First-principles data

Crystal	Space group	Case	Method	Remark	Highest optical phonon frequency at Γ [cm-1]	measured
BaSrBiI	R3m	-	HISS	without LO-TO splitting	121	-
YbAu₂	No. 191	-	GGA-PBEsol	without LO-TO splitting	146	-
AsP3	Pm	-	r2SCAN+rVV10	without LO-TO splitting	397	-
hexagonal La2O3	P-3m1	+1% uniaxial strain along [1-100]	r2SCAN meta-GGA	without LO-TO splitting	441	unstrained La2O3 (P-3m1): highest zone-centre phonon = 408 cm⁻¹ (single crystal, Raman spectroscopy)
lutetium (Lu)	No. 194	-	GGA-PBEsol	without LO-TO splitting	127	-
Mg₂HgS₃	No. 43	-	r2SCAN+rVV10	without LO-TO splitting	384	-
Mo₅Pt	No. 65	-	PET-OMat-S (machine-learned potential)	without LO-TO splitting	228	-
HfCuAg₃Zn	No. 160	-	PET-OMat-S (machine-learned potential)	without LO-TO splitting	295	-
V₃Co₄Zn	No. 166	on the lattice of Ti3Co4Zn	r2SCAN meta-GGA	without LO-TO splitting	255	-
hexagonal Pd₂Ge	No. 189	+1% biaxial strain in the (0001) plane	GGA-PBEsol	without LO-TO splitting	236	-
Nb2AlC MAX phase	P63/mmc	-	OFR2	without LO-TO splitting	635	-
PtGaGe	F-43m	-	r2SCAN meta-GGA	without LO-TO splitting	163	-
HgZn₄SeTe₄	No. 8	-	Stillinger-Weber (force field)	without LO-TO splitting	304	-
TaGe	No. 109	-	HSE06 hybrid DFT	without LO-TO splitting	262	-
ordered MgS₀.₅Te₀.₅	No. 156	-3% uniaxial strain along [0001]	PET-OMat-S (machine-learned potential)	without LO-TO splitting	369	-
SrBiO₃	No. 15	-	r2SCAN meta-GGA	without LO-TO splitting	571	-
Gd₃CuO₆	No. 2	-	SevenNet-l3i5+D3(BJ) (machine-learned potential)	without LO-TO splitting	605	-
SnP3O9	P-6c2	-	r2SCAN meta-GGA	has imaginary modes; without LO-TO splitting	1182	-
KCd₂BO₃BrCl	No. 146	-	Hartree-Fock	without LO-TO splitting	1325	-
ordered PbS₀.₄Te₀.₆	No. 12	-	PET-OMat-S (machine-learned potential)	without LO-TO splitting	203	-
Cd₂Hg₂SSe₃	No. 156	-	LDA+SOC	without LO-TO splitting	275	-
Sc2GaAl2N5	R3m	on the lattice of Sc2InAl2N5	r2SCAN meta-GGA	without LO-TO splitting	701	-
Sr₃Ge₂P₄	No. 14	-	r2SCAN+rVV10	without LO-TO splitting	354	-
CuAuSe₄	No. 11	-	r2SCAN meta-GGA	without LO-TO splitting	244	-